Measured properties

ZrNbP (Pnma, Z = 4, Guinier X-ray powder diffraction) by measurement -> unit cell volume 205.8 Å³, or 17.15 Å³ per atom
SrGaBO4 (Pccn, Z = 8, diffraction) by measurement -> unit cell volume 794 Å³, or 14.18 Å³ per atom
CaB6 (CaB6 type, Pm-3m, Z = 1) by measurement -> unit cell volume 71.99 Å³, or 10.28 Å³ per atom
Li2B4O7 (tetragonal, I41cd, 104 atoms per cell) by measurement -> unit cell volume 923.8 Å³, or 8.88 Å³ per atom